Computed values

Formula	Symmetry	Case	expt.	Functional	Remark	Result
2H-MoSe2	P6_3/mmc	-	bulk modulus 45.7 GPa	r²SCAN+D3, Reuss's bound, as under hydrostatic pressure	-	K0 41 GPa
monoclinic Gd2NiPtO6	P2_1/c	-	-	r²SCAN+U	-	V/N 12 Å^3/atom
anti-CdI2-type Ta2C	-	-	volume 13.77 Å³/atom (293 K, diffraction)	r²SCAN	-	V/N 14 Å^3/atom
orthorhombic BaSr2FeO5	Immm	-	-	HSE06	-	calculated single-spin-channel band gap 3.22 eV
SnGeS3	-	sheet	-	r²SCAN	-	lattice parameter along the a axis 6.828 Å; b lattice parameter 10.83 Å; mean NN distance 2.290 Å; geometric thickness (center to center of the outermost atoms) 7.199 Å; shortest S–neighbor distance in the first coordination shell 2.199 Å; first-shell S bond distance (max.) 2.232 Å
rhombohedral CdInSbTe	R3m	Li(Cd) center	-	HSE06	-	(-1/0) defect level above the top of the valence band 0.03 eV; (-1/0) defect level below the bottom of the conduction band 0.78 eV
monoclinic EuSnF7	P2_1	T = 300 K	-	r²SCAN	-	frequency at 50% cumulative lattice thermal conductivity 72 cm^-1; frequency at 90% cumulative lattice thermal conductivity 398 cm^-1
Y2NiGe4	Amm2	-	-	r²SCAN	-	C44 58.4 GPa; C55 65.1 GPa; C66 57.4 GPa
rhombohedral Li4Sm3HoSe8	R-3m	-	-	r²SCAN shifted to the HSE06 gap	-	n(E ⊥ c) at 589 nm 2.74; refractive index n in the crystallographic c direction at λ = 589 nm 2.59
orthorhombic ZrP2O7	Pnnm	electrons as charge carriers	-	r²SCAN + SOC	-	thermopower at 900 K for a doping level of 1e+18 cm⁻³ -687 μV/K; thermopower at 900 K for a doping level of 1e+19 cm⁻³ -490 μV/K; thermopower at 900 K for a doping level of 1e+20 cm⁻³ -300 μV/K; thermopower at 900 K for a doping level of 1e+21 cm⁻³ -151 μV/K
orthorhombic ScNbRu2	Pmma	-	-	r²SCAN	-	ε1 at 633 nm 10; ε2 at 633 nm 34
ZnSnAs2(110) [I-42d]/Ba2BiSbO6(11-20) [R-3]	-	-	-	r²SCAN+rVV10	-	work of separation (WoS) 0.79 J/m^2; shortest nearest-neighbour distance across the interface 1.83 Å; interface dipole Δ 0.85 eV
tetragonal VRuCo2	P4/mmm	-	-	r²SCAN	-	E_form 0.0 eV atom⁻¹
Li2YO6I	R-3	at 16 GPa	-	SevenNet-0+D3(BJ) (machine-learned potential)	-	V/N 10 Å^3/atom
hexagonal Cs2Mo3O9(TeO3)	P6_3	-	-	r²SCAN	-	band gap pressure coefficient -37.6 meV/GPa; calculated V(dE_g/dV) 1.61 eV; calculated aV (lowest direct gap) 1.48 eV; bulk modulus B 42.7 GPa
P63/mmc MoTe2(0001) on I-42d CuBSe2(101), fit 2	-	-	-	r²SCAN+rVV10 with HSE06 band edges	-	valence band offset (MoTe2 relative to CuBSe2) -0.278 eV; conduction band offset (MoTe2 relative to CuBSe2) -1.41 eV
orthorhombic PtGeSe	Pca2_1	-	-	r²SCAN	signs depend on the cell's orientation	piezoelectric stress coefficient e15 -0.22 C/m²; piezoelectric stress coefficient e24 0.01 C/m²; piezoelectric stress coefficient e31 -0.25 C/m²; piezoelectric stress coefficient e32 0.34 C/m²; piezoelectric stress coefficient e33 0.04 C/m²
tetragonal K2Li2SeTe	P4mm	-	-	HSE06	-	E_form -1.3 eV atom⁻¹
orthorhombic ZrWB3	Cmcm	-	-	r²SCAN	-	V/N 10 Å^3/atom
orthorhombic ZrMoNiSi3	Amm2	-	-	r²SCAN	-	lowest q = 0 optical phonon frequency ν_opt (minus sign if imaginary) 142.0 cm^-1
rhombohedral MgHg2ZnSe4	R3m	-	-	rVV10	-	V/N 28 Å^3/atom
monoclinic DyIBr2	C2/m	-	-	r²SCAN+rVV10	-	hole density-of-states effective mass 1.5 m_e; VB effective density of states at room temperature 4.5e+19 per cm³; ΔE(VB1–VB2) 0.08 eV
orthorhombic CaCu2AuTc4O12	Immm	-	-	r²SCAN+U	-	total magnetic moment per atom 0.0 μB/atom
Ca3BN3(100) [P4/mmm] covered by Ba2ZnSb2(110) [Ibam]	-	-	-	r²SCAN+rVV10 with HSE06 band edges	-	valence band offset (Ba2ZnSb2 relative to Ca3BN3) 0.25 eV; conduction band offset (Ba2ZnSb2 relative to Ca3BN3) -0.43 eV
Pd2Au4Bi3	C2/m	-	-	r²SCAN	-	reflection dip wavelength λ_dip 650 nm; reflectance R(λ_dip) 57 %
amorphous Si82Al18 oxide	-	-	-	r²SCAN+rVV10	a learned potential made the glass; this method failed its lab check; its conductivities tend to be low	Allen–Feldman κ at 100 K 0.464 W/mK; Allen–Feldman κ at 150 K 0.649 W/mK; Allen–Feldman κ at 200 K 0.778 W/mK; Allen–Feldman κ at 250 K 0.872 W/mK; Allen–Feldman κ at 400 K 1.04 W/mK; Allen–Feldman κ at 500 K 1.10 W/mK
Zr2S	P63/mmc	+1.5% uniaxial strain along [0001], other dimensions held	-	LDA	-	lowest q = 0 optical phonon frequency ν_opt (minus sign if imaginary) 75.51 cm^-1
Cu3NbS3Se	R3m	-	-	r²SCAN	-	lattice parameter along the a axis 7.885 Å; length of lattice vector c 9.410 Å
tetragonal CuGa2	I4/mcm	-	-	r²SCAN	-	Vzz at the Cu nucleus -2.71 ×10²¹ V/m²; asymmetry parameter η of the Cu EFG tensor 0.00; absolute value of eQV_zz/h at the copper nucleus 14.4 MHz; highest nuclear quadrupole resonance frequency of copper 7.20 MHz; Vzz at the Ga nucleus -3.25 ×10²¹ V/m²; asymmetry parameter η of the Ga EFG tensor 0.66
tetragonal Hf2V2Rh	I4/mmm	-	-	r²SCAN	-	absolute value of eQV_zz/h at the vanadium nucleus 4.08 MHz; highest nuclear quadrupole resonance frequency of vanadium 0.874 MHz; Vzz at the Rh nucleus -5.78 ×10²¹ V/m²; asymmetry parameter η of the Rh EFG tensor 0.08
orthorhombic BaYAuTeSe2	Cmcm	-	-	r²SCAN+rVV10	-	occupied Te 5s band center relative to the valence band maximum -11.33 eV; number of 5p electrons per tellurium atom in filled states 4.8; occupied Te 5p band center relative to the valence band maximum -2.76 eV; number of 4p electrons per selenium atom in filled states 4.9; occupied Se 4p band center relative to the valence band maximum -2.77 eV
tetragonal MgCd4S5	I-4	-	-	r²SCAN+rVV10	-	vibrational Helmholtz free energy at 50 K 34 meV atom⁻¹; vibrational Helmholtz free energy at 100 K 30 meV atom⁻¹; vibrational Helmholtz free energy at 200 K 9 meV atom⁻¹; vibrational Helmholtz free energy at 298 K -21 meV atom⁻¹; vibrational Helmholtz free energy at 600 K -156 meV atom⁻¹; vibrational Helmholtz free energy at 1000 K -395 meV atom⁻¹